DFT results

HSE06 predicts that Cm2CF2 (P-3m1) has a calculated bandgap energy of 1.69 eV.

r2SCAN+rVV10 gives LaBiIn2Te4 (P2/m, no. 10) a Fermi-level density of states g(EF) in the presence of SOC of 0.11 per eV per atom.

r²SCAN gives MgS (R3m) a clamped-ion dielectric permittivity ε(∞) of 3.76, a phonon contribution to the static permittivity of 2.54, a refractive index of 1.94, an optical birefringence of 0.014, a reflectivity below the band gap of 0.102 and an electronic polarizability of 5.19 Å³ per formula unit. When MgS (Fm-3m) is measured, the refractive index is 2.271 (at 589 nm, 298 K). When MgS (rock-salt, Fm-3m) is measured, the electronic permittivity is 5.11.

CAM-B3LYP gives 1T-zirconium disulphide (lattice parameters and atomic positions from r2SCAN+rVV10) a calculated bandgap energy of 4.34 eV. In experiments on it, the band gap is 1.68 eV (1T octahedral layered).

r²SCAN gives LaMg4Ga3 (P4/mmm, no. 123) a G of 39.1 GPa, an elastic modulus (E) of 94.5 GPa, a Poisson's ratio of 0.21, a density of 4.10 g cm⁻³, a bulk modulus −V(∂P/∂V) of 54.3 GPa and an elastic anisotropy index Aᵁ of 0.05.

r²SCAN predicts that the neutral Si vacancy in ScNi2Si2 (I4/mmm, no. 139) (Si-rich limit) has a formation energy of the unrelaxed defect of 2.99 eV and a change in net magnetic moment of 0.0 μ_B.

r²SCAN gives Rh3In2Sn (P-3m1, no. 164) an interband contribution to ε2 at 0.5 eV of 25, an interband contribution to ε2 at 0.75 eV of 19, an interband contribution to ε2 at 1 eV of 15, an interband contribution to ε2 at 1.25 eV of 12, an interband contribution to ε2 at 1.5 eV of 11 and an interband contribution to ε2 at 2 eV of 15.

revPBE0 predicts that ordered Cs0.5K2.5As (P3m1, no. 156) has a calculated bandgap energy of 1.29 eV.

PBEsol predicts that Ag2CdGeSe2S2 (P1, no. 1) has a mean atomic volume of 23.9 Å3/atom.

HSE06 predicts that Na2Eu(CO3)F3 (Pbca, no. 61) has a calculated bandgap energy of 3.08 eV.

r²SCAN predicts that Nb4Ru5Ir4 (I4/m) has a mean atomic volume of 15.0 Å3/atom.

HSE06 predicts that Be on B's site in Al7BN8 (Cm) (remark: further charges may be stable) has an E_ZPL (electron capture, initial charge 0) of 4.29 eV, a relaxation energy E_rel (electron capture, initial charge 0) of 1.15 eV, a ⟨ħω⟩ (e⁻ capture, initial q = 0) of 70 meV, a Huang–Rhys factor S (lower bound, electron capture, q = 0) of 16.5, a classical barrier for electron capture by multiphonon emission at a center of charge 0 of 2.14 eV and a luminescence band maximum for radiative capture of an electron by the defect with charge 0 of 3.14 eV.

r²SCAN predicts that LaBiCu2O2S2 (P4mm) (remark: without LO-TO splitting) has a highest phonon wavenumber at q = 0 (without LO–TO splitting) of 457 cm⁻¹.

r²SCAN predicts that MoPt6Zn (P4/mmm) has a density of electronic states at εF of 0.51 per eV per atom.

HSE06 predicts that SrZnB2O5 (C2, no. 5) has a formation energy from the elements of -2.51 eV atom⁻¹.

r²SCAN predicts that MgHf2Rh4Zn (R-3m, no. 166) has a (ρλ)_max (worst transport axis) of 35.1 ×10⁻¹⁶ Ω m².

LDA gives Ga2Al2P3N (P3m1, no. 156) (remark: doubtful: it includes the strain energy of another functional's geometry) a formation energy from the elements of -0.48 eV atom⁻¹.

PBEsol predicts that ZnInSn (P4/nmm, no. 129) (fixed ZnInGa cell) has a softest optical mode frequency at q = 0 (negative if unstable) of -53.75 cm⁻¹.

r2SCAN+rVV10 predicts that Mg2Sn3Se6S2 (P2_13, no. 198) has a formation energy from the elements of -0.75 eV atom⁻¹.

r²SCAN gives CeSi3N5 (P2_12_12_1, no. 19) (T = 300 K) a third-order force as a percentage of the second-order force for classical thermal displacements of 12, a percentage of the inverse lifetime of heat-carrying phonons due to four-phonon collisions of 5 and a wave-like tunneling share of κL in percent of 7.

r²SCAN predicts that Rh6Sn5B2 (P-62m, no. 189) has a compression modulus of 164 GPa.

r2SCAN+rVV10 with HSE06 band edges predicts that In on Cd's site in CdGaSbS (R3m) (in the growth that favours it most) (remark: further charges may be stable) has a ΔEf(q = +1) with the Fermi energy at the VBM of 0.06 eV and a ΔEf(q = -1) with the Fermi energy at the VBM of 1.84 eV.

r²SCAN gives Pt2Zn2Ga (P-3m1) a formation energy from the elements of -0.53 eV atom⁻¹.

r²SCAN gives TaCoRu2 (P4/mmm, no. 123) a Fermi-level density of states g(EF) in the presence of SOC of 0.92 per eV per atom and an E_coh (SOC) of 6.26 eV atom⁻¹.

r²SCAN gives Nb5Co (P2/m, no. 10) an electronic DOS in a window of about ±0.4 eV centered on the Fermi energy of 0.961 states/eV per atom and a maximum zone-centre vibrational frequency of the computational cell of 252.4 cm⁻¹.

HSE06 predicts that Mg incorporated on the Ag sublattice in Ag3VS3Se (R3m, no. 160) (1 out of 12) has a substitution energy E_sub of -2.38 eV.

r2SCAN + SOC predicts that conduction electrons in Li2BaMg(PO4)2 (P-3, no. 147) has a S (900 K, doping 1e+18 cm⁻³) of -661 uV/K, a S (900 K, doping 1e+19 cm⁻³) of -465 uV/K, a S (900 K, doping 1e+20 cm⁻³) of -286 uV/K and a S (900 K, doping 1e+21 cm⁻³) of -148 uV/K.

r²SCAN gives β-cuprous thiocyanate (P6_3mc, no. 186) (remark: without LO-TO splitting) a highest phonon wavenumber at q = 0 (without LO–TO splitting) of 2204 cm⁻¹. Experiment gives CuSCN (3-layer polytype, R3m) a highest zone-centre phonon of 2173 cm⁻¹ (powder, Raman).

r²SCAN predicts that Sc2Hf2Ag (I4/mmm, no. 139) has an electron population outside the atomic regions per formula unit of 0.10.

r²SCAN predicts that MgNbMn4 (F-43m, no. 216) has a CIELAB lightness L* of 83, a colour parameter a* of 1, a color parameter b* of 4 and a C* (CIELAB color) of 4.

r2SCAN + SOC predicts that AgSbTeO6 (P-31c, no. 163) (remark: The undoped crystal's own electrons and holes change the coefficient by 10 μV/K or more up to 10¹⁸ per cm³ at 600 K and up to 10²⁰ at 900 K, and the second set's often at heavier doping and lower temperature too. Those values, of which some even have their sign reversed, hang on the gap, and on giving electrons and holes the same relaxation time. r2SCAN usually makes a gap too narrow. HSE06 gives these bands a gap of 1.85 eV) has an intrinsic a-axis thermopower at 600 K of -405 uV/K, an intrinsic a-axis thermopower at 900 K of -287 uV/K and a Seebeck coefficient Sc of the undoped material at 600 K of -255 uV/K.

r2SCAN+U predicts that BaCo2(PO4)2 (P21/c) has an elastic modulus c11 of 84.5 GPa, an elastic modulus c12 of 40.6 GPa, an elastic modulus c13 of 51.7 GPa, an elastic modulus c22 of 99.2 GPa, an elastic modulus c23 of 52.5 GPa and an elastic modulus c33 of 144 GPa.